{"compound": "Sr2(BH4)I3", "space_group": "Pm, monoclinic", "method": "LDA", "calculated direct band gap [eV]": 3.40}
{"compound": "NaCaBe2F7", "space_group": "Pna21", "method": "r2SCAN0", "calculated direct band gap [eV]": 11.09, "density [g/cm3]": 2.66, "energy relative to the most stable decomposition products [meV/atom]": 14}
{"compound": "rutile-type BeF2", "system": "without spin polarization", "method": "r2SCAN+U", "calculated direct band gap [eV]": 10.24}
{"compound": "ZnMnS2", "space_group": "P3m1, trigonal", "method": "r²SCAN", "calculated direct band gap [eV]": 2.36}
{"compound": "CsPb2Ta3O10", "space_group": "Amm2", "method": "HSE", "calculated direct band gap [eV]": 4.53}
{"compound": "SrCa2Ge2O7", "space_group": "I4/mmm, tetragonal", "method": "r²SCAN", "calculated direct band gap [eV]": 3.19}
{"compound": "CaLaF5", "space_group": "I-4m2, tetragonal", "method": "r²SCAN", "calculated direct band gap [eV]": 6.68}
{"compound": "SrCdO2", "space_group": "I41/amd", "method": "HSE", "calculated direct band gap [eV]": 3.44, "density [g/cm3]": 6.42}
{"compound": "Ba2BiTaO6", "space_group": "R-3, rhombohedral", "method": "HSE", "calculated direct band gap [eV]": 3.64, "density [g/cm3]": 8.05, "energy relative to the most stable decomposition products [meV/atom]": 25, "measured": "Ba2BiTaO6 (R-3): band gap = 3.2 eV (film, 40 nm, optical absorption)"}
{"compound": "kesterite-type Cu2ZnSnS4", "method": "HSE", "calculated direct band gap [eV]": 1.31}
{"compound": "Ca2Mn2SnGe", "space_group": "P4mm", "method": "r2SCAN+rVV10", "calculated direct band gap [eV]": 0.25}
{"compound": "Ba2AgBSe4", "space_group": "Fddd, orthorhombic", "method": "HSE", "calculated direct band gap [eV]": 2.84}